First-principles data

Q: What does r2SCAN give for monoclinic silver rhodanide [No. 15] (remark: without LO-TO splitting)?
A: The highest zone-center phonon frequency is 2184 cm-1.
In experiments on it, the highest zone-centre phonon is 2150 cm⁻¹ (powder, Raman).

Task: estimate the r2SCAN result for inverse spinel magnesium indium oxide [No. 74].
Answer: electrons per atom (filled shells, In 5s) 0.6, band centre from the valence band top (filled shells, In 5s) -4.45 eV, electrons per atom (filled shells, In 5p) 0.7, band centre from the valence band top (filled shells, In 5p) -2.72 eV, electrons per atom (filled shells, O 2p) 5.1 and band centre from the valence band top (filled shells, O 2p) -1.79 eV

Q: What does r2SCAN give for monoclinic Ni2Sc5 [No. 15]?
A: The plasma frequency is 1.76 eV, the rms Fermi velocity is 1.39 ×10⁵ m/s, the resistivity times mean free path is 24.1 ×10⁻¹⁶ Ω m², the lowest plasma frequency is 1.48 eV, the highest plasma frequency is 1.96 eV and the resistivity times mean free path along best axis is 20.5 ×10⁻¹⁶ Ω m².

Task: estimate the r2SCAN+rVV10 result for Os(0001) on Ta2C(0001) (anti-CdI2 structure).
Answer: work of separation 6.37 J/m², work of adhesion (at most twice the metal's surface energy) 6.37 J/m², contact angle 41.7 degrees and spacing 2.33 Å

Q: What does r2SCAN+rVV10 give for triclinic C12H8Cl3NO2S [No. 2]?
A: The energy above hull is 303 meV/atom, the cohesive energy is 4.92 eV/atom and the density is 1.71 g/cm³.

Q: What does r2SCAN give for cubic zinc nitride [No. 206]?
A: The energy above hull is 0.0 meV/atom, the cohesive energy is 2.83 eV/atom and the density is 6.49 g/cm³.
Experimentally, it has a density of 6.22 g/cm³ (cubic D5_3 type).

Task: estimate the r2SCAN+rVV10 result for Fm-3m NaF(100) on I-42d AgGaSe2(110).
Answer: work of separation 0.24 J/m², shortest distance across 1.90 Å and interface dipole -1.47 eV

Task: estimate the r2SCAN result for rhombohedral Pd6Zn [No. 166].
Answer: states at the Fermi level 1.18 per eV per atom

Q: What does PBEsol give for orthorhombic Ge4Mo3Si2 [No. 21]?
A: The bulk modulus is 193 GPa.

Task: estimate the r2SCAN+rVV10 result for monoclinic KTe6Th2Tl3 [No. 12].
Answer: energy above hull 49 meV/atom, cohesive energy 3.99 eV/atom, density 6.96 g/cm³ and formation energy with spin-orbit coupling -0.978 eV/atom

Task: estimate the r2SCAN result for tetragonal Au2O4Pb(211) surface [No. 88].
Answer: surface ionization energy 5.8 eV

Task: estimate the r2SCAN+U+rVV10 result for trigonal Br8Fe2KLi [No. 147].
Answer: nearest neighbours (Fe–Br) 2.35 Å, nearest neighbours (Li–Br) 2.71 Å and nearest neighbours (K–Br) 3.74 Å

Q: What does optB86b-vdW give for NpPd2Ge2 [I4/mmm]?
A: The density of states within about 0.2 eV of the Fermi level is 1.529 states/eV per atom, the spin polarisation near the Fermi level is 52.12 % and the largest spin moment on one atom is 3.673 μB.

Task: estimate the r2SCAN result for tetragonal Ge3MgRh4Sr2 [No. 115] (remark: metallic, and in good metals electrons carry most of the heat).
Answer: bulk over shear modulus 2.46, longitudinal sound speed 4.82 km/s, transverse sound speed 2.47 km/s, mean sound speed 2.77 km/s, Debye temperature 309 K and minimum lattice thermal conductivity 0.76 W/(m K)

Q: What does PBEsol give for Hf4AgN2S [P-6m2]?
A: The bulk modulus is 180 GPa.

Task: estimate the r2SCAN+rVV10 result for rhombohedral I6K2LaTl [No. 146].
Answer: electrons per atom (filled shells, La 4f) 0.2, band centre from the valence band top (filled shells, La 4f) -0.87 eV, electrons per atom (filled shells, I 5p) 5.5 and band centre from the valence band top (filled shells, I 5p) -1.21 eV

Task: estimate the r2SCAN result for trigonal CoNiP4W2 [No. 164].
Answer: shear modulus 133 GPa, Young's modulus 332 GPa, Poisson ratio 0.25, density 9.56 g/cm³, hydrostatic bulk modulus 217 GPa and universal anisotropy index 0.16

Task: estimate the r2SCAN result for tetragonal BCo2GeLa [No. 107].
Answer: bulk modulus 121 GPa

Q: What does r2SCAN give for orthorhombic Au2Ga6Pd [No. 71]?
A: The computed band gap with spin-orbit coupling is 0.00 eV.

Task: estimate the r2SCAN+U result for orthorhombic K2Mn2O15Si4Zn4 [No. 44].
Answer: nearest neighbours (Si–O) 1.59 Å, nearest neighbours (Zn–O) 1.89 Å, nearest neighbours (Mn–O) 1.99 Å and nearest neighbours (K–O) 2.65 Å

Task: estimate the HSE06 result for monoclinic MoO2Rb2S2 [No. 15] (remark: without LO-TO splitting).
Answer: highest zone-center phonon frequency 913 cm-1

Task: estimate the r2SCAN+rVV10 result for orthorhombic GeSe (100) covered by cubic NaCl (100).
Answer: work of separation 0.246 J/m², shortest distance across 3.44 Å and interface dipole -0.0492 eV

Q: What does rVV10 give for orthorhombic C2Cl4N3P [No. 63] (pressurized to 4 GPa)?
A: The lowest optical phonon at the zone centre (negative if imaginary) is 45.66 cm⁻¹.

Task: estimate the PBEsol+DMFT result for Pd3Hg [I4/mmm].
Answer: computed band gap 0.0 eV

Task: estimate the r2SCAN with HSE06 band edges result for Fe3Hf/Al2O3 (remark: a learned potential made the glass; doubtful).
Answer: hole barrier 4.457 eV

Task: estimate the rev-vdW-DF2 result for trigonal S2SnZn [No. 156].
Answer: shear modulus (Hill average) 17.00 GPa, Young's modulus (Hill average) 43.46 GPa, elastic constant C11 78.63 GPa, elastic constant C12 34.49 GPa, elastic constant C13 11.61 GPa and elastic constant C33 43.14 GPa

Q: What does HSE06 give for trigonal KO8P2Pt [No. 147]?
A: The sizes of the largest moments within atomic spheres (Pt) is 0.29 μB.

Q: What does r2SCAN+U and HSE06 give for monoclinic CsMnO12P4 [No. 4]?
A: The largest longitudinal e is 0.25 C/m², the largest longitudinal d is 5.7 pC/N, the largest shear d is 13.0 pC/N, the size of hydrostatic d is 2.6 pC/N, the largest longitudinal g is 98.5 mV m/N and the largest thickness coupling k2 is 1.6 %.

Task: estimate the r2SCAN result for rhombohedral magnesium nitride [No. 166].
Answer: formation energy -0.6 eV/atom
Measurements on Mg3N2 (Ia-3) find a formation enthalpy of -460.7 kJ/mol (298 K).

Task: estimate the DD-RSH-CAM result for the Pd interstitial in beta-silicon nitride [No. 176].
Answer: zero phonon line (electron capture at charge +1) 4.06 eV, mean phonon energy (electron capture at charge +1) 80 meV and emission width at 300 K (electron capture at charge +1) 0.63 eV

Task: estimate the HSE06 result for cubic Cs2Po [No. 225].
Answer: computed band gap 2.2 eV

Task: estimate the rMS-RPBEl result for Cs4RuO4 [C2/m] (remark: doubtful: it includes the strain energy of another functional's geometry).
Answer: formation energy -1.0 eV/atom